First-principles data

At the a learned potential, harmonic, at constant volume, on a structure that the potential relaxed and DFT didn't level, hexagonal ScPdZn [P6̄2m] shows a lattice specific heat C_v at 298 K (harmonic phonons, ML potential) of 71.4 J/(mol K).
At the a learned potential, harmonic, at constant volume, on a structure that the potential relaxed and DFT didn't level, rhombohedral TiMn₂ [R3̄m] shows a lattice specific heat C_v at 298 K (harmonic phonons, ML potential) of 68.4 J/(mol K).
According to a learned potential, harmonic, at constant volume, on a structure that the potential relaxed and DFT didn't, monoclinic Mg₃B₅H₂₁ [Cc] has a lattice specific heat C_v at 298 K (harmonic phonons, ML potential) of 290 J/(mol K).
According to a learned potential, harmonic, at constant volume, on a structure that the potential relaxed and DFT didn't, rhombohedral NaSr₃SbO₆ [R3̄c] (element: Sb) has a lattice specific heat C_v at 298 K (harmonic phonons, ML potential) of 224 J/(mol K).
According to a learned potential, harmonic, at constant volume, on a structure that the potential relaxed and DFT didn't, orthorhombic HfIrGe [Pnma] (element: Ge) has a lattice specific heat C_v at 298 K (harmonic phonons, ML potential) of 71.1 J/(mol K).
At the a learned potential, harmonic, at constant volume, on a structure that the potential relaxed and DFT didn't level, tetragonal KNa₃Al₄Si₄O₁₆ [I4̄] shows a lattice specific heat C_v at 298 K (harmonic phonons, ML potential) of 462 J/(mol K).
According to a learned potential, harmonic, at constant volume, on a structure that the potential relaxed and DFT didn't, Rh3Te4 [C2/m] (element: Te) has a lattice specific heat C_v at 298 K (harmonic phonons, ML potential) of 165.2 J/(mol K).
At the a learned potential, harmonic, at constant volume, on a structure that the potential relaxed and DFT didn't level, monoclinic AgInP₂O₇ [P2₁/c] (element: Ag) shows a lattice specific heat C_v at 298 K (harmonic phonons, ML potential) of 183 J/(mol K).
At the a learned potential, harmonic, at constant volume, on a structure that the potential relaxed and DFT didn't level, cubic Hf₆NiBe₂₂ [Fm3̄m] shows a lattice specific heat C_v at 298 K (harmonic phonons, ML potential) of 525 J/(mol K).
According to PET-OMat, harmonic, at constant volume, on a structure that the potential relaxed and DFT didn't, Li3Fe5Mo2O10 [P-1] has a lattice specific heat C_v at 298 K (harmonic phonons, ML potential) of 412 J/(mol K).
According to a learned potential, harmonic, at constant volume, on a structure that the potential relaxed and DFT didn't, Ba3CdON2 [P4/mmm] has a lattice specific heat C_v at 298 K (harmonic phonons, ML potential) of 159.6 J/(mol K).
According to a learned potential, harmonic, at constant volume, on a structure that the potential relaxed and DFT didn't, Sr2HfZrO6 [P21/c] has a lattice specific heat C_v at 298 K (harmonic phonons, ML potential) of 203 J/(mol K).
At the a learned potential, harmonic, at constant volume, on a structure that the potential relaxed and DFT didn't level, orthorhombic AgReO₄ [Pnma] shows a lattice specific heat C_v at 298 K (harmonic phonons, ML potential) of 115.2 J/(mol K).
According to a learned potential, harmonic, at constant volume, on a structure that the potential relaxed and DFT didn't, K4Na5Li3S6O24 [P3] has a lattice specific heat C_v at 298 K (harmonic phonons, ML potential) of 735 J/(mol K).
In experiments on SrMoO4 (I41/a), the heat capacity is 116.2 J/(mol K) (300 K). According to PET-OMat, harmonic, at constant volume, on a structure that the potential relaxed and DFT didn't, scheelite-type SrMoO4 [I41/a] (element: Mo) has a lattice specific heat C_v at 298 K (harmonic phonons, ML potential) of 117.6 J/(mol K).
According to a learned potential, harmonic, at constant volume, on a structure that the potential relaxed and DFT didn't, monoclinic Y₆Se₅ [C2/m] has a lattice specific heat C_v at 298 K (harmonic phonons, ML potential) of 262 J/(mol K).
At the a learned potential, harmonic, at constant volume, on a structure that the potential relaxed and DFT didn't level, BaPt2Al2 [I4/mmm] shows a lattice specific heat C_v at 298 K (harmonic phonons, ML potential) of 117.0 J/(mol K).
At the a learned potential, harmonic, at constant volume, on a structure that the potential relaxed and DFT didn't level, cubic Cs₂NaBiF₆ [Fm3̄m] shows a lattice specific heat C_v at 298 K (harmonic phonons, ML potential) of 233 J/(mol K).
At the a learned potential, harmonic, at constant volume, on a structure that the potential relaxed and DFT didn't level, K3Na3Al2F12 [Ia-3d] shows a lattice specific heat C_v at 298 K (harmonic phonons, ML potential) of 418 J/(mol K).
At the a learned potential, harmonic, at constant volume, on a structure that the potential relaxed and DFT didn't level, orthorhombic Rb₃AgPdO₄ [Cmcm] shows a lattice specific heat C_v at 298 K (harmonic phonons, ML potential) of 190.8 J/(mol K).
At the a learned potential, harmonic, at constant volume, on a structure that the potential relaxed and DFT didn't level, CdB2O4 [P21/c] shows a lattice specific heat C_v at 298 K (harmonic phonons, ML potential) of 103.6 J/(mol K).
At the a learned potential, harmonic, at constant volume, on a structure that the potential relaxed and DFT didn't level, BaAuPb3 [I4mm] (element: Ba) shows a lattice specific heat C_v at 298 K (harmonic phonons, ML potential) of 123.5 J/(mol K).
According to a learned potential, harmonic, at constant volume, on a structure that the potential relaxed and DFT didn't, trigonal KAg₃S₂ [P3̄m1] (element: K) has a lattice specific heat C_v at 298 K (harmonic phonons, ML potential) of 141.0 J/(mol K).
According to a learned potential, harmonic, at constant volume, on a structure that the potential relaxed and DFT didn't, monoclinic Li₂FeSiO₄ [P2₁] has a lattice specific heat C_v at 298 K (harmonic phonons, ML potential) of 136.8 J/(mol K).